Computed values

| formula | symmetry | case | method | remark | result | experimental value |
|---|---|---|---|---|---|---|
| CdHgZnTe3 | No. 8 | - | GLLB-SC | - | hole mass (harmonic mean over directions) 0.113 m_e | - |
| PdV2S6 | No. 12 | - | r2SCAN+rVV10 | - | formation energy -0.75 eV per atom | - |
| Cu2ZnSiS4 | Pmn21 | - | derived from the RPA on formation and cohesion (on PBEsol's orbitals) | - | formation energy per S atom by the RPA -1.37 eV | - |
| Bi2OClF3 | No. 2 | - | r2SCAN+rVV10 | - | theoretical band gap 4.13 eV | - |
| KLaTe2 | No. 166 | - | PET-OMAD-S (machine-learned potential) | without LO-TO splitting | highest zone-center phonon frequency 130 cm⁻¹ | - |
| CsCu2F6 | I41/amd | - | r2SCAN | - | density 4.67 g/cm³; energy above competing phases -72 meV/atom; cohesive energy 3.67 eV/atom; states at Fermi level 0.11 per eV per atom | - |
| WMoO6 | No. 1 | - | r2SCAN | - | density 5.79 g/cm³; energy above competing phases 19 meV/atom; cohesive energy 6.00 eV/atom | - |
| 20 µm, 4×10¹⁵ cm⁻³ doped 2H-SiC drift layer | - | - | Quantum ESPRESSO (PBE) | an upper limit | log10 of the tunnelling current at breakdown -20 A/cm² | - |
| TaNbV2O10 | Pm | - | HSEsol | - | theoretical smallest direct gap 2.372 eV | - |
| K2NbMo5S6 | Pm | - | r2SCAN+rVV10 | - | volume 20.9 Å³ per atom | - |
| MgO | Fm-3m | - | PET-OMat-S (machine-learned potential) | - | volume 9.6 Å³ per atom | volume 9.35 Å³/atom (300 K, diffraction) |
| InScN2 | P3m1 | - | PBE | - | static dielectric constant 13.3 | - |
| LiPd2H | No. 139 | - | PBEsol | - | theoretical band gap 0.00 eV | - |
| SnGeI4 | No. 11 | - | rev-vdW-DF2 | - | density 4.98 g/cm³; energy above competing phases 41 meV/atom | - |
| PdZrWS6 | No. 8 | free-standing 2D crystal, 2-layer-thick film | PBE+D3(BJ) | - | cleavage energy 0.58 J/m² | - |
| δ-HAlO2 | No. 31 | +1.5% isotropic strain within the (001) plane | MACE-MPA-0 (machine-learned potential) | - | volume 7.5 Å³ per atom | unstrained HAlO2 (Pmn21): volume 7.05 Å³/atom (diffraction) |
| CrH2 | No. 139 | - | PBEsol | - | density of states within about 0.4 eV of the Fermi level 0.493 states/eV per atom; largest spin moment on one atom 0.980 μB | - |
| La2SnPo | No. 194 | spin-restricted | r2SCAN | - | volume 37.4 Å³ per atom | - |
| ZnHfO3 | No. 161 | - | MACE-MPA-0 (machine-learned potential) | doubtful | lowest optical phonon at the zone centre (negative if imaginary) 42.53 cm⁻¹ | - |
| LaThI6 | No. 87 | - | r2SCAN+rVV10 | - | density 5.96 g/cm³; energy above competing phases 82 meV/atom; cohesive energy 3.90 eV/atom | - |
| Hf2(CN2)N2 | P21/c | no spin | r2SCAN | - | volume 11.7 Å³ per atom | - |
| rocksalt CrN | - | - | r2SCAN | - | density 6.17 g/cm³; energy above competing phases -321 meV/atom; cohesive energy 5.00 eV/atom | density 6.1 g/cm³ (NaCl type, X-ray density, X-ray powder diffraction), cohesive energy 5.15 eV per atom (rock-salt) |
| C15 LaRh2 | No. 227 | - | PET-OMat-S (machine-learned potential) | - | volume 19.0 Å³ per atom | volume 18.63 Å³/atom (diffraction) |
| Cs3BiCl6 | No. 225 | - | r2SCAN+rVV10 | - | lowest optical vibration -58 cm⁻¹; top vibration frequency 285 cm⁻¹ | - |
| Al2AsSb | No. 115 | -0.75% isotropic strain within the (001) plane | PBEsol | - | mean electron effective mass 0.13 electron masses | - |
| β-La | - | +2% isotropic strain within the (001) plane | PBEsol | - | density 6.739 g/cm³; mean distance to the nearest neighbour 3.626 Å; shortest distance from La to its first shell of neighbours 3.626 Å; longest distance from La to its first shell of neighbours 3.684 Å; strain normal to the (001) plane -1.222 % | unstrained La (ccp, Fm-3m): density 6.19 g/cm³ (298 K) |
| defect chalcopyrite HgGa2Te4 | - | - | the Wannier-Mott model (on r2SCAN's masses and permittivity) | - | radius of the exciton by the Wannier-Mott model 68.2 Å; binding energy of the exciton by the Wannier-Mott model 0.011 eV | - |
| MgCdS2 | No. 156 | - | PBEsol+D3(BJ) | - | theoretical smallest direct gap 2.127 eV | - |
| FeNiSb2 | No. 51 | - | r2SCAN | - | density 8.42 g/cm³; energy above competing phases 57 meV/atom; cohesive energy 3.69 eV/atom; states at Fermi level 0.47 per eV per atom | - |
| ZrBr3 | No. 193 | - | r2SCAN+rVV10 | - | density 4.49 g/cm³; energy above competing phases -25 meV/atom | density 4.52 g/cm³ (hexagonal) |
| Mg6P3Br2Cl | No. 155 | - | PBE | - | volume 25.2 Å³ per atom | - |
| BaSrP2Se6 | No. 7 | - | r2SCAN+rVV10 | - | volume 27.8 Å³ per atom | - |